Crystal & Symmetry & Functional & Remark & Formation energy [eV atom⁻¹] & measured \\
\hline
magnesium thioaluminate & P-42m & TM & - & -1.22 & - \\
CdMg5S2Se4 & P1 & MACE-MPA-0 (machine-learned potential) & - & -1.19 & - \\
ordered CsTe0.75Se0.25 & Pbam & r2SCAN+rVV10 & - & -1.12 & - \\
LiHg2Br5 & P1 & r2SCAN+rVV10 & - & -0.79 & - \\
Hg2PbS2I2 & P4/mbm & r2SCAN+rVV10 & - & -0.45 & - \\
VNb8 & I4/mmm & r2SCAN & - & 0.01 & - \\
CaBa2Te3 & Fddd & r2SCAN+rVV10 & - & -2.02 & - \\
VCaCs2Cl6 & Fm-3m & r2SCAN+U+rVV10 & - & -2.29 & - \\
HgC12N6H8Br2 & P-1 & r2SCAN+rVV10 & - & 0.08 & - \\
GaNb8 & Fmmm & r2SCAN & - & -0.06 & - \\
In9Cu2Cs & P6/mmm & r2SCAN+rVV10 & - & -0.09 & - \\
Al2MgY4 & R-3m & r2SCAN & - & -0.24 & - \\
HfRbCsCl2I4 & Cm & LDA & doubtful: it includes the strain energy of another functional's geometry & -1.74 & - \\
Mg4P6N12S & I-43m & HSE06 & - & -0.94 & - \\
Pt4Zn4Ga3 & Immm & r2SCAN & - & -0.47 & - \\
AlRu4Ti2Hf & Pmmm & r2SCAN & - & -0.83 & - \\
GeTe & Pnma & r2SCAN+D4 & - & -0.02 & GeTe (R3m): formation enthalpy -49.5 kJ/mol (powder, 298 K) \\
NiAlGe2 & R-3m & r2SCAN & - & -0.19 & - \\
In3CuAl3Ge2 & P-62m & r2SCAN+rVV10 & doubtful: it includes the strain energy of another functional's geometry & 0.08 & - \\
Cd5MgS4Te2 & P3m1 & PBEsol & - & -0.59 & - \\
CoK2I4 & P21/m & r2SCAN+U+rVV10 & - & -1.09 & - \\
SnAg2BaS4 & P3121 & r2SCAN & - & -0.92 & - \\
TiHf2Zr3Ge2P & Ama2 & MACE-MPA-0 (machine-learned potential) & - & -0.85 & - \\
MgAl2Se4 & I-42m & r2SCAN+rVV10 & - & -1.13 & - \\